Task: estimate the r²SCAN+rVV10 result for BiLa6Sb2As3 (C2/m, no. 12).
Answer: abs(C_Q) for Sb 1.42 MHz and highest Sb NQR frequency 0.392 MHz

Q: What does r²SCAN+rVV10 give for BeCs2Br4 (Pnma, no. 62)?
A: The zz component of the Be electric-field-gradient tensor in its principal axis system is 0.022 ×10²¹ V/m², the electric field gradient asymmetry η at the beryllium nucleus is 0.82, the abs(C_Q) for Be is 0.028 MHz and the highest Be NQR frequency is 0.015 MHz.

Task: estimate the r²SCAN+rVV10 result for EuTlBr3 (Cmcm, no. 63).
Answer: m(Eu) 6.88 μB

Task: estimate the r²SCAN+SOC result for free holes in La2OC2N4 (C2/c, no. 15).
Answer: Seebeck coefficient S at T = 900 K and doping concentration 1e+18 cm⁻³ 807 μV K⁻¹, Seebeck coefficient S at T = 900 K and doping concentration 1e+19 cm⁻³ 608 μV K⁻¹, Seebeck coefficient S at T = 900 K and doping concentration 1e+20 cm⁻³ 410 μV K⁻¹ and Seebeck coefficient S at T = 900 K and doping concentration 1e+21 cm⁻³ 213 μV K⁻¹

Q: What does HISS give for MoW2TaAs4 (Pmm2, no. 25)?
A: The theoretical VBM–CBM gap is 0.00 eV.

Q: What does r²SCAN with HSE06 band edges give for C on Ge's site in B20 RuGe (P213) (in the growth that favours it most)?
A: The E_f(q = 0, E_F = E_VBM) is 2.53 eV.

Task: estimate the HSE06 result for Na2Ce2Br7 (Imm2).
Answer: theoretical smallest direct gap 1.19 eV

Q: What does r²SCAN+U give for PuIn2Cl6 (P21/c, no. 14)?
A: The m(Pu) is 3.90 μB.

Q: What does r²SCAN with HSE06's shift give for amorphous Sb60Si9S31 (remark: a learned potential made the glass)?
A: The real part of the refractive index at 1550 nm is 4.415.

Task: estimate the r²SCAN result for CuPbAsO4 (P-1, no. 2) (300 K).
Answer: lattice thermal conductivity κ_L in the a direction 2.0 W m-1 K-1, b-axis lattice thermal conductivity 1.5 W m-1 K-1 and κ_L along c 1.8 W m-1 K-1

Q: What does HSE06 give for a Sn_In-Te_As pair in CuAu-I ordered In0.5Ga0.5As (alloy in an ordered configuration)?
A: The E_b (Sn_In^{•} + Te_As^{•} ⇌ (Sn_In-Te_As)^{••}, positive if bound) is -0.44 eV.

Task: estimate the HSE06 result for IrCuSrO6 (C2, no. 5).
Answer: theoretical VBM–CBM gap 1.67 eV

Task: estimate the r²SCAN result for ScPd2O4 (I41/a, no. 88).
Answer: shortest Pd–O bond length 1.99 Å and shortest Sc–O bond length 2.16 Å

Experimentally, unstrained PtNi (disordered, Fm-3m) has a saturation moment per atom of 0.25 μB (disordered, vibrating sample magnetometer).
Task: estimate the WC result for L10 PtNi (P4/mmm, no. 123) (+2.4% biaxial strain parallel to (100), zero out-of-plane strain).
Answer: magnetic moment per atom 0.50 μ_B/atom

Q: What does r²SCAN give for YFe2Co9 (P4/mbm)?
A: The g(E_F) is 0.90 per eV per atom.

Task: estimate the r²SCAN result for 189Os Mössbauer spectroscopy of OsSr2KO5 (Immm, no. 71).
Answer: isomer shift δ at the Os site referred to the iridium-189 source 0.00 mm/s

Q: What does r²SCAN give for AgLaSi (Immm, no. 71)?
A: The real dielectric function ε_1(633 nm) is 4.9 and the dielectric loss factor ε″ at 633 nm wavelength is 15.

Task: estimate the r²SCANh result for Pa2Ba2O7 (Fd-3m, no. 227).
Answer: mean atomic volume 17.7 Å³/atom

Q: What does r²SCAN give for Al11FeY (C2/m, no. 12)?
A: The C46 is -8.4 GPa.

Task: estimate the r²SCAN result for Ga2PdMg8 (C2/m, no. 12).
Answer: CIELAB lightness 89, colour parameter a* 0.00, CIE b* -1 and C* 1

Q: What does r²SCAN+rVV10 give for C16H10Br2F4N6O2 (P-1)?
A: The shortest H–N bond length is 1.01 Å, the shortest C–H bond length is 1.08 Å, the shortest C–O bond length is 1.24 Å, the shortest C–F bond length is 1.33 Å, the shortest C–N bond length is 1.33 Å and the closest C–C contact distance is 1.39 Å.

Experimentally, unstrained YN (Fm-3m) has a volume of 14.65 Å³/atom (diffraction).
Task: estimate the HSE06 result for rock-salt YN (Fm-3m) (-1.5% uniaxial strain along [001]).
Answer: mean atomic volume 14.4 Å³/atom

Task: estimate the r²SCAN+SOC result for Ga2Se2S (Cc, no. 9).
Answer: undoped electrical conductivity over relaxation time along the best-conducting direction at 900 K 0.00047 ×10¹⁸ per Ω m s, undoped σ/τ along the second-best conducting axis at 900 K 0.00028 ×10¹⁸ per Ω m s and smallest eigenvalue of the σ/τ tensor at zero doping and 900 K 0.00022 ×10¹⁸ per Ω m s

Task: estimate the r²SCAN+rVV10 result for monolayer PdSe2 on NbN(100) (remark: the sheet didn't stay whole).
Answer: interlayer distance 2.62 Å, WF of the contact 3.20 eV and vacuum-level shift ΔE_vac upon sheet adsorption 1.69 eV